{"formula": "wurtzite CdS", "sg": "P6₃mc", "case": "-2% uniaxial strain along [0001]", "xc": "AM05", "remark": "without LO-TO splitting", "top optical phonon [cm⁻¹]": 295, "experiment": "CdS (F-43m): highest zone-centre phonon 246 cm⁻¹ (film, 4.1 nm, 100 K, in situ resonant Raman)"}
{"formula": "Zr₂Cu₂GaAl", "sg": "P6̄m2", "xc": "MACE-MPA-0 (machine-learned potential)", "lowest optical phonon at the zone centre (negative if imaginary) [cm⁻¹]": -52.46}
{"formula": "PtAu₈Ag₆", "sg": "R3̄", "case": "neutral gold vacancy (next to 6 Ag and 7 Au), 30-atom cell, from the pure elements", "xc": "PET-MAD-S 1.6 (machine-learned potential)", "defect formation energy [eV]": 0.53}
{"formula": "La₂Ti₂O₇", "sg": "Cmc2₁", "case": "CB electrons", "xc": "HSE06 with spin–orbit coupling", "highest power factor over relaxation time (with a coefficient of at least 100 microvolt per K, 300 K) [×10¹⁰ W/(m K² s)]": 5.2}
{"formula": "La2(HPO3)3·2H2O", "sg": "P-1", "xc": "DFT (r2SCAN)", "r2SCAN gap without the coupling [eV]": 5.53}
{"formula": "orthorhombic Ta₃N₅", "case": "+2.25% biaxial strain in the (010) plane, other dimensions held", "xc": "hybrid DFT (HSE06)", "computed smallest direct gap [eV]": 2.392}
{"formula": "film of monoclinic Ta₂Se₃(101̄) on hexagonal GaN(101̄0)", "xc": "r²SCAN+rVV10", "shortest distance across [Å]": 2.55, "interface dipole [eV]": -0.396}
{"formula": "Sr₅Bi₂Sb₂", "sg": "Cmce", "xc": "r²SCAN+rVV10 shifted to the HSE06 gap", "refractive index at long wavelengths": 3.23, "electronic permittivity": 10.5, "refractive index at 589 nm": 3.84, "birefringence at long wavelengths": 0.089, "birefringence at 589 nm": 0.192, "onset of direct absorption at 1 per μm [eV]": 0.77}